Simulation summary

[DFT-PBE] InB3N4 (P-43m), +1.5% biaxial strain in the (001) plane: calculated smallest direct gap = 3.124 eV
[DFT-PBE] ZrO2 (P42/nmc), Sb substituting for Zr, 1 in 8 (remark: doubtful): substitutional energy = 7.6 eV
[DFT-PBEsol] Cd2SSe (P-4m2), +1% uniaxial strain along [001]: lowest zone-center optical phonon frequency (negative if imaginary) = 48.53 cm⁻¹, directionally averaged lattice thermal conductivity κ_L at room temperature = 9.329 W m-1 K-1, lattice thermal conductivity perpendicular to the c axis at room temperature = 9.375 W m-1 K-1, c-axis lattice thermal conductivity at room temperature = 9.237 W m-1 K-1, average lattice thermal conductivity of the isotopically pure crystal at room temperature = 9.618 W m-1 K-1
[DFT-PBEsol] orthorhombic Si2P2O (Cmc2_1): polycrystalline transverse sound velocity = 3.853 km/s, Debye temperature from elastic constants = 479.2 K
[r2SCAN+rVV10] K2Na2BeP2 (R-3m): net magnetic moment μ = 0.0 Bohr magnetons per atom
[PBEsol with the coupling to phonons] hexagonal LaIr3Zn2 (P6/mmm): electronic heat capacity coefficient γ_el = 27.42 mJ/(mol K²)
[DFT (LDA)] 2H epsilon-GaSe (remark: doubtful: it includes the strain energy of another functional's geometry): enthalpy of formation = -0.5 eV/atom; vs expt.: formation enthalpy -159 kJ/mol (298 K)
[PBE0] ceria (CeO2) (Fm-3m), under 5 GPa: calculated smallest direct gap = 4.614 eV; vs expt.: CeO2 (cubic fluorite, Fm-3m) at ambient pressure: smallest direct gap 3.27 eV (powder, UV-vis absorption)
[DFT-r2SCAN] TaRu3 (Pm-3m): theoretical density = 13.85 g/cm³, E_coh = 6.91 eV/atom, density of states at the Fermi level = 1.02 per eV per atom
[PET-OMat-S+D3(BJ) (machine-learned potential)] SnSiS2Se2 (Pm), sheet, 2 layers: cleavage energy E_cl = 0.3 J/m²
[DFT-r2SCAN] monoclinic Tl3MnFeS4 (C2): V/N = 26 Å³/atom
[DFT-r2SCAN] tetragonal Ba2CaN2 (I4/mmm) (remark: doubtful): average DOS within approximately ±0.2 eV of the Fermi level = 0.645 states/eV per atom
[DFT-r2SCAN] B2 NdHg (remark: 4f moments left out): maximum local magnetic moment = 0.23 Bohr magnetons, μ_0M_s = 0.10 T, magnitude of the spin polarisation P at the Fermi energy = 49 %, E(lowest non-FM order) − E(FM) = 25 meV per magnetic atom
[DFT-PBEsol] zinc-blende InP (F-43m), [111] axis strained uniaxially by +2.4%: conduction-band effective mass = 0.04 mₑ; vs expt.: unstrained InP (F-43m): electron mass 0.077 m_e (conductivity)
[DFT-r2SCAN] cubic V3Fe (Pm-3n): net magnetic moment μ = 0.0 Bohr magnetons per atom
[DFT-r2SCAN] rhombohedral NbVO2 (R-3m), NSP calculation: shear modulus μ = 156 GPa, Young's modulus = 392 GPa